When ZnIn₃Ga₃Ge₂ [P6̄2m, No. 189] is calculated with DFT (r2SCAN), the V/N is 20.7 Å³/atom.
When FeV2S4 [C2/m] is calculated with SevenNet-l3i5 (machine-learned potential), the V/N is 14.5 Å³/atom.
We ran r²SCAN+U on Ni₂In₂O₅ [C2/c, No. 15] and found that its V/N is 11.6 Å³/atom.
We ran MACE-MPA-0 (machine-learned potential) on ScCu₄As₂ [P4₂/mnm, No. 136] and found that its V/N is 14.9 Å³/atom.
We ran PET-MAD-S 1.6+D3(BJ) (machine-learned potential) on C₆Br₆ [P2₁/c, No. 14] and found that its V/N is 20.8 Å³/atom.
When SrB₂PtO₆ [R3̄, No. 148] (biaxially strained by -2.4% in the (0001) plane) is calculated with SevenNet-0 (machine-learned potential), the V/N is 11.7 Å³/atom.
When Ca₃Mg₂Ag₄ [C2/m, No. 12] is calculated with DFT (r2SCAN), the V/N is 25.0 Å³/atom.
We ran SG4 on Pb3Hg5S7Se [P3m1] and found that its V/N is 28.9 Å³/atom.
When monoclinic lithium hexafluorozirconate [P2₁/c, No. 14] is calculated with DFT (r2SCAN), the V/N is 10.6 Å³/atom. In experiments on Li2ZrF6 (P21/c), the volume is 10.71 Å³/atom (293 K, diffraction).
We ran BEEF-vdW on CaScLi₂Ga₂ [P3̄m1, No. 164] (biaxially strained by +4.5% in the (0001) plane) and found that its V/N is 22.6 Å³/atom.
When Cr4CP3 [C2] is calculated with DFT-PBEsol, the V/N is 10.7 Å³/atom.
We ran PET-OMAD-S (machine-learned potential) on Cd₄Hg₂STe₅ [P3m1, No. 156] (biaxially strained by -1% in the (0001) plane) and found that its V/N is 32.4 Å³/atom.
When ScCu₄Cd [F4̄3m, No. 216] is calculated with PET-OMAD-S (machine-learned potential), the V/N is 14.0 Å³/atom.
When RuCo₄Al₅ [P4/mmm, No. 123] is calculated with r²SCAN+rVV10, the V/N is 11.6 Å³/atom.
When KNaCu₂TeSe [P3m1, No. 156] (1/1 SL) is calculated with hybrid DFT (HSE06), the V/N is 24.5 Å³/atom.
When ScAsTe [P4/nmm] is calculated with HISS, the V/N is 22.0 Å³/atom.
We ran DFT (r2SCAN) on SnGe₃Se₂Te₂ [Cm, No. 8] and found that its V/N is 27.1 Å³/atom.
When NaFe₂F₆ [P4₂nm, No. 102] is calculated with r²SCAN+U, the V/N is 12.4 Å³/atom.
We ran DFT (r2SCAN) on TlBi₂O₄Br [P4/mmm, No. 123] and found that its V/N is 17.5 Å³/atom.
We ran r²SCAN+rVV10 on RbGeTaS₅ [P1̄, No. 2] and found that its V/N is 24.8 Å³/atom.
We ran MACE-MPA-0 (machine-learned potential) on Mg₂HgZnS₄ [P3m1, No. 156] (P = 2 GPa) and found that its V/N is 22.6 Å³/atom.
We ran r²SCAN+rVV10 on C₁₅H₉F₉Sn [P1̄, No. 2] and found that its V/N is 10.8 Å³/atom.
When Ga₃Al₂PAs₄ [R3m, No. 160] (uniaxially strained by -1.6% along [112̄0]) is calculated with hybrid DFT (HSE06), the V/N is 22.2 Å³/atom.
When Zr₃Ir [Cmcm, No. 63] is calculated with DFT (r2SCAN), the V/N is 21.2 Å³/atom. Experimentally, Zr3Ir (I-42m) has a volume of 20.59 Å³/atom (diffraction).